Calculated properties

r2SCAN predicts that Fe3N [P4mm] has a maximum local magnetic moment of 2.68 Bohr magnetons, a magnetization of 0.00 T, a magnitude of the spin polarisation P at the Fermi energy of 0.00 % and an E(lowest non-FM order) − E(FM) of -44 meV per magnetic atom. Experiment gives Fe3N (P6322) an ordered moment of 2 μB (powder, for Fe, SQUID magnetometry). Experiment gives Fe3N (ε, P6322) a saturation magnetisation of 1.407 T (298 K).
r2SCAN+rVV10 with HSE06 band edges predicts that K(110)/LaAlO3(11−20) has an n-type SBH of 0.518 eV.
r2SCAN predicts that Y2Ge2O7 [C2/m] has a frequency of the most intense IR-active phonon of 719 cm^-1, an integrated intensity of the strongest infrared absorption band of 1628 km/mol, a combined IR intensity of all vibrational modes of 8244 km/mol and a highest LO frequency of the IR-active modes of 1006 cm^-1.
HSEsol predicts that ordered In1.875Ga0.125TeSe2 [Cm] has a magnetic moment of 0.00 Bohr magnetons per atom.
r2SCAN+U predicts that NiAs2O4 [P4_2/mbc] (at 600 K) has a phonon frequency below which 50% of the heat is carried for a grain size of 100 nm of 62 cm^-1 and a phonon frequency below which 90% of the heat is carried for a grain size of 100 nm of 277 cm^-1.
r2SCAN predicts that La4PdSn [P2_1/m] has a mass density of 7.04 g cm⁻³.
revPBE predicts that TlGaTe2 [I4/mcm] has a mean atomic volume of 34.3 Å^3/atom. Measurements on it find a volume of 30.48 Å³/atom (diffraction).
r2SCAN predicts that MnU2N3 [Immm] has an unscreened intraband plasma energy of 2.60 eV, a smallest eigenvalue of the unscreened plasma frequency tensor of 1.66 eV, a lowest bulk plasmon energy of 14.56 eV, a fraction of incident sunlight absorbed by an opaque specimen of 57 %, a visible light transmittance of a 10 nm film of 43 % and a spectral extent of optical hyperbolicity of 0.00 eV.